DFT results

## ordered Si0.5Ge0.5 [P-3m1, #164], +2.4% uniaxial strain along [0001]
r2SCAN results
average strain perpendicular to the loading direction: -0.283 %

## As2GeLi2Mg4 [P-3m1, #164]
r2SCAN results
magnetic moment: 0.0 μ_B/atom

## Ge4TaW [P4/mmm, #123]
PBEsol results
V/N: 15 Å³/atom

## BiSb7Te12 [R3m], sheet, 1 layer
PBE+D3(BJ) results
energy of cleavage: 0.5 J/m^2

## B2Pt3 [P63/mmc, #194], no spin
r2SCAN results
G: 60 GPa
E-modulus: 167 GPa

## Rh2Y3 [R-3, #148]
r²SCAN+rVV10 results
V/N: 23 Å³/atom

## δ-titanium hydride, at 6 GPa
PET-OMAD-S (machine-learned potential) results
wavenumber of the lowest-lying optical phonon at the Brillouin zone centre (negative if imaginary): 1257 1/cm

## Cl5NbRb2S [P4mm, #99]
r²SCANh results
calculated minimum direct band gap: 2.02 eV
density ρ: 2.94 g/cm^3
E_hull (compound itself excluded from the hull): 85 meV per atom

## SSnTe [P3m1, #156], 2D form, 4 layers
PBE+D3(BJ) results
energy of cleavage: 0.4 J/m^2

## copper germanium sulfide [Cmc21, #36]
HSE06 results
calculated bandgap energy: 1.7 eV
lab value: Cu2GeS3 (Cc): band gap 1.59 eV (exciton photoluminescence)

## NiPdSi2 [Pmn21, #31]
PBE results
calculated bandgap energy: 0.0 eV

## MnFeF5 [Ima2]
r²SCAN+U results
highest magnetic moment on any atom: 4.11 μ_B
magnetization: 0.00 T
energy change from FM to the most stable non-FM ordering: -72 meV per magnetic atom

## GaN2Y [P-4m2, #115]
PBEsol results
remark: without LO-TO splitting
maximum zone-center phonon frequency (no LO-TO splitting): 602 1/cm

## Br4Hg2O5Sb4 [P21/c, #14]
an independent-particle absorption spectrum (r²SCAN, shifted to HSE06's gap) results
Δn(589 nm): 0.270
RI at 589 nm: 2.25
calculated energy of the absorption threshold above the fundamental gap: 0.15 eV

## Cu2MoTi [P-6m2, #187], on the lattice of TiTaCu2
PBEsol results
ρλ figure of merit for c-axis transport: 9.810 10⁻¹⁶ Ω m²

## B2HLu3Si3 [P-62m, #189]
a learned potential, which relaxed it where DFT didn't results
relaxed volume (MLIP only): 14.70 Å³/atom
MLFF formation energy at the MLFF-optimized geometry: -0.569 eV per atom
energy above hull after MLIP-only relaxation: 97 meV per atom

## gallium phosphate [I-4, #82], +1.2% uniaxial strain along [110]
MACE-MPA-0 (machine-learned potential) results
V/N: 16 Å³/atom
lab value: unstrained GaPO4 (P3121): volume 12.74 Å³/atom (293 K, diffraction)

## Li8O6Pt [R-3, #148]
HSE06 results
calculated bandgap energy: 4.0 eV

## In2P3Tl [I-4m2, #119]
LDA results
wavenumber of the lowest-lying optical phonon at the Brillouin zone centre (negative if imaginary): 46.97 1/cm

## TiO2-II [Pbcn]
AM05 results
calculated lowest direct bandgap: 2.625 eV
lab value: TiO2 (anatase, I41/amd): smallest direct gap 3.98 eV (experiment quoted from earlier work)

## ordered CoI0.75Br0.75Cl0.5 [P2, #3]
r²SCAN+U+rVV10 results
maximal altermagnetic spin-splitting energy: 0.23 eV
mean altermagnetic band splitting: 0.046 eV
energy by which the lowest altermagnetic ordering is favored over its best non-AM competitor: 5.7 meV per magnetic atom

## CeGaSi2 [P-3m1, #164]
r2SCAN results
density ρ: 5.32 g/cm^3
E_hull (compound itself excluded from the hull): 86 meV per atom
cohesive energy E_c: 4.52 eV per atom
total DOS at the Fermi energy: 0.74 per eV per atom

## B3 zinc oxide, -1% uniaxial strain along [001]
Tersoff (force field) results
strain energy per atom: 0.337 meV per atom
uniaxial normal stress (compression negative): -0.855 GPa

## TaPO2N2 [I41md], compare: mixture
RPBE results
RPBE equilibrium volume: 10.69 Å³/atom
E_form (GGA-RPBE): -1.300 eV per atom

## α-copper gallium oxide
PET-OMAD-S (machine-learned potential) results
Hill-averaged shear modulus G_H: 55.51 GPa
polycrystalline Young's modulus (Hill): 149.5 GPa
VRH Poisson's ratio: 0.346
longitudinal wave velocity of the polycrystalline aggregate: 6.130 km/s
aggregate shear-wave velocity V_S: 2.971 km/s
Θ_D (elastic): 448.2 K

## half-Heusler lanthanum platinum bismuthide
r²SCAN+rVV10 results
formation energy from the elements: -1.1 eV per atom

## ordered BiI2.5Cl0.5 [P1, #1]
r²SCAN+rVV10 results
V/N: 41 Å³/atom

## ordered W0.5Mo0.5Se2 [C2/m, #12], 2D form, 2 layers
r²SCAN+D3(BJ) results
energy of cleavage: 0.5 J/m^2

## F11S8Sm9 [Imm2, #44]
r2SCAN results
average surface energy γ_avg of the Wulff particle: 0.52 J/m^2
proportion of the equilibrium particle surface occupied by the dominant facet type: 60 %

## GaGe2Th6 [I4/mcm, #140]
r2SCAN results
V/N: 28 Å³/atom

## AlNi2Ti [Fm-3m, #225]
LDA results
bulk modulus B_0: 196 GPa

## D022 TaAl3 [I4/mmm]
PBEsol results
DOS within ~0.4 eV of E_F: 0.190 states/eV per atom
Hill-averaged shear modulus G_H: 109.5 GPa
polycrystalline Young's modulus (Hill): 260.2 GPa
highest phonon frequency at q = 0 for the cell used in the calculation: 397.7 1/cm
VRH Poisson's ratio: 0.189
longitudinal wave velocity of the polycrystalline aggregate: 6.397 km/s